With r²SCAN, we obtain for tetragonal ScAlN2 (space group P4/nmm, No. 129) (+2.4% equibiaxial strain in (001), other strain components zero) a calculated E_g^dir of 0.700 eV. With WC, we obtain for tetragonal MgZnO2 (space group P4/mmm, No. 123) (+1.6% (110) biaxial strain) a calculated E_g^dir of 2.599 eV. In experiments on MgZnO2 (alloy, P63mc), the band gap is 4.5 eV (film).